Table 6. Electron affinity of some elements
Element	EA (eV)
tantalum	0.33
tungsten	0.82